Calculated properties

formula, symmetry, case, method, remark, result, measured
(1 0 0) orthorhombic Ag₂SnSTe₂ surface, Cmc2₁, t_film = 6.6 Å, rev-vdW-DF2, -, valence band maximum below the vacuum level 5.3 eV, -
tetragonal Cs₃Sr₂Br₅Cl₂, I4/mmm, -, r²SCAN+rVV10, -, strontium electric field gradient (V_zz) -2.31 ×10²¹ V/m²; Sr quadrupolar asymmetry parameter η_Q 0.00; magnitude of C_Q(Sr) 17.0 MHz; highest NQR transition frequency for Sr 2.84 MHz; chlorine electric field gradient (V_zz) 0.195 ×10²¹ V/m²; Cl quadrupolar asymmetry parameter η_Q 0.00, -
tetragonal Mg₅NiAg₄, P4/mmm, -, r2SCAN, -, interband ε_2 at 3 eV 5.2; interband ε_2 at 5 eV 2.8, -
Ba4PdCuZn2, P-6m2, -, r²SCAN+rVV10, -, first-neighbor distance r(Cu–Zn) 2.61 angstrom; first-neighbor distance r(Pd–Zn) 2.61 angstrom; first-neighbor distance r(Ba–Cu) 3.35 angstrom; first-neighbor distance r(Ba–Pd) 3.37 angstrom, -
Cs4KZn3F12, Im-3m, -, r2SCAN, -, interband ε_2 at 3 eV 1.1; interband ε_2 at 5 eV 0.01, -
triclinic C₅H₉NO₆P₂S, P1̄, -, r²SCAN+rVV10, -, C 2p orbital occupancy per atom 2.9; barycentre of the filled part of the C 2p band referenced to the valence band edge E_v -4.66 eV; H 1s orbital occupancy per atom 0.6; barycentre of the filled part of the H 1s band referenced to the valence band edge E_v -6.33 eV; P 3p orbital occupancy per atom 1.3; barycentre of the filled part of the P 3p band referenced to the valence band edge E_v -5.39 eV, -
rhombohedral In₄GaSb₃As₂, R3m, -, N12, -, formation energy -0.1 eV per atom, -
hexagonal Ti₃AlC₂ (0001) on an orthorhombic GeSe (100) substrate, -, -, r²SCAN+rVV10 with HSE06 band edges, this method failed a lab check: a barrier's change between two metals on one substrate, n-type Schottky barrier 0.0454 eV; p-type Schottky barrier 1.29 eV, -
tetragonal GeS2, I-42d, -, rev-vdW-DF2, -, formation energy -0.4 eV per atom, "GeS2 (P21/c): formation enthalpy = -125 kJ/mol (at 298 K, by fluorine bomb calorimetry)"
hexagonal Th₅Sn₃, P6₃/mcm, -, r2SCAN, -, B_0 76 GPa, -
orthorhombic TiZn₄, Imma, -, r2SCAN, -, ρλ product along the least favorable axis 18.4 ×10⁻¹⁶ Ω m², -
tetragonal CdHg₂Zn₂Te₅, I4̄m2, -, PBEsol, -, softest optical mode frequency at q = 0 (negative if unstable) 21.83 cm-1, -
monoclinic RhSeSO₈, Cm, under 4 GPa pressure, rev-vdW-DF2, -, longest O–X distance (X = first-shell neighbor) 1.983 angstrom; volume change -13.00 %, -
monoclinic PuVBr₆, C2/m, -, r²SCAN+U+rVV10, -, first-neighbor distance r(V–Br) 2.59 angstrom; first-neighbor distance r(Pu–Br) 2.77 angstrom, -
monoclinic Tl₄ZnCl₆, Cc, -, r²SCAN+rVV10, -, barycentre of the filled part of the Cl 3p band referenced to the valence band edge E_v -1.85 eV, -
hexagonal Sc₃RhAl₃Si₂, P6̄2m, -, r2SCAN, -, ρλ product along the least favorable axis 29.9 ×10⁻¹⁶ Ω m², -